[PBEsol] ordered LiZnAs0.5P0.5 (No. 115): aggregate shear-wave velocity V_S = 3.375 km/s, θ_D^el = 439.4 K
[MACE-MPA-0 (machine-learned potential)] Ga4ScAl3O12 (No. 1): aggregate shear-wave velocity V_S = 4.105 km/s, θ_D^el = 617.6 K
[PBEsol] zinc telluride, +3% uniaxial strain along [111]: aggregate shear-wave velocity V_S = 2.058 km/s, θ_D^el = 223.8 K; vs experimental value: unstrained ZnTe (F-43m): Debye temperature = 219.3 K (calorimetric, extrapolated to 0 K)
[PBEsol] wurtzite magnesium selenide: aggregate shear-wave velocity V_S = 2.101 km/s, θ_D^el = 237.3 K
[PBEsol] wurtzite aluminum monophosphide: aggregate shear-wave velocity V_S = 4.330 km/s, θ_D^el = 525.3 K; vs experimental value: AlP (F-43m): Debye temperature = 687 K (300 K)
[PBEsol] InAlO3 (No. 160), -1.2% biaxial strain in the (0001) plane: aggregate shear-wave velocity V_S = 3.927 km/s, θ_D^el = 592.9 K
[PBEsol] GaBNP (No. 156): aggregate shear-wave velocity V_S = 5.177 km/s, θ_D^el = 750.2 K
[PET-OMAD-S (machine-learned potential)] HfTaC2 (No. 123): aggregate shear-wave velocity V_S = 3.482 km/s, θ_D^el = 509.3 K
[PET-MAD-S 1.6 (machine-learned potential)] TaNbW2S5O3 (Cm): aggregate shear-wave velocity V_S = 3.082 km/s, θ_D^el = 407.8 K
[PET-MAD-S 1.6 (machine-learned potential)] La3Cd2Hg (P-3m1): aggregate shear-wave velocity V_S = 1.251 km/s, θ_D^el = 135.5 K
[PET-OMAD-S (machine-learned potential)] Cd2TeS (P-4m2): aggregate shear-wave velocity V_S = 1.628 km/s, θ_D^el = 177.2 K
[PET-OMAD-S (machine-learned potential)] ordered CsI0.75Br0.25 (No. 229): aggregate shear-wave velocity V_S = 1.298 km/s, θ_D^el = 121.6 K
[LDA] ordered Zn0.5Cd0.5Te (No. 115): aggregate shear-wave velocity V_S = 1.788 km/s, θ_D^el = 192.1 K
[PBE] Ba2SrAl3Ge3H3 (No. 146): aggregate shear-wave velocity V_S = 2.897 km/s, θ_D^el = 344.0 K
[PET-OMAD-S (machine-learned potential)] ordered PdTe0.25Se1.75 (No. 156): aggregate shear-wave velocity V_S = 1.647 km/s, θ_D^el = 204.7 K
[PET-OMAD-S (machine-learned potential)] ordered Sn0.5Si0.5C (No. 115): aggregate shear-wave velocity V_S = 4.257 km/s, θ_D^el = 600.5 K
[PBEsol] zinc-blende GaSb (F-43m), +1% biaxial strain in the (110) plane: aggregate shear-wave velocity V_S = 2.345 km/s, θ_D^el = 252.2 K; vs experimental value: unstrained GaSb (F-43m): transverse speed of sound = 2.52 km/s, Debye temperature = 265 K (bulk value)
[PBEsol] β-dimagnesium silicide, -1.6% uniaxial strain along [111]: aggregate shear-wave velocity V_S = 4.703 km/s, θ_D^el = 561.0 K; vs experimental value: unstrained Mg2Si (Fm-3m): Debye temperature = 450 K (300 K)
[PBE] Ba4SeO3 (Pm-3m): aggregate shear-wave velocity V_S = 2.378 km/s, θ_D^el = 264.3 K
[PBEsol] zinc-blende ZnSe (F-43m), +2% uniaxial strain along [111]: aggregate shear-wave velocity V_S = 2.322 km/s, θ_D^el = 273.4 K; vs experimental value: unstrained ZnSe (F-43m): transverse speed of sound = 2.46 km/s, Debye temperature = 278.5 K (from elastic constants, ultrasonic elastic constants at low temperature)
[PBEsol] D022 tantalum trialuminide: aggregate shear-wave velocity V_S = 3.962 km/s, θ_D^el = 520.6 K
[PET-OMAD-S (machine-learned potential)] ZnHgSe2 (P-4m2): aggregate shear-wave velocity V_S = 1.726 km/s, θ_D^el = 196.3 K
[PBEsol] La3YAs4 (Pm-3m): aggregate shear-wave velocity V_S = 2.678 km/s, θ_D^el = 293.6 K
[EAM (force field)] TaTiAl6 (Cmmm): aggregate shear-wave velocity V_S = 2.087 km/s, θ_D^el = 274.7 K
[PBEsol] ordered Si0.5Ge0.5 (No. 44): aggregate shear-wave velocity V_S = 3.784 km/s, θ_D^el = 448.4 K
[PBE] wurtzite boron monoarsenide (No. 186): aggregate shear-wave velocity V_S = 4.981 km/s, θ_D^el = 675.8 K; vs experimental value: BAs (F-43m): Debye temperature = 668 K (single crystal, calorimetric, low-temperature heat capacity)
[PBEsol] In2AlP2As (I-4m2): aggregate shear-wave velocity V_S = 2.731 km/s, θ_D^el = 312.8 K
[PBEsol] In2AlP2Sb (No. 119): aggregate shear-wave velocity V_S = 2.481 km/s, θ_D^el = 277.7 K
[LDA] NbMo (No. 221): aggregate shear-wave velocity V_S = 3.026 km/s, θ_D^el = 401.8 K; vs experimental value: Nb0.5Mo0.5 (alloy, bcc, Im-3m): Debye temperature = 380 K (calorimetric)
[PBEsol] CaAlSiH (P3m1), -1% biaxial strain in the (0001) plane: aggregate shear-wave velocity V_S = 4.191 km/s, θ_D^el = 541.5 K
[PBEsol] Na2MgZnAs2 (P-4m2): aggregate shear-wave velocity V_S = 2.500 km/s, θ_D^el = 298.9 K
[PBEsol] ordered CdSe0.25S0.75 (No. 215): aggregate shear-wave velocity V_S = 1.839 km/s, θ_D^el = 209.3 K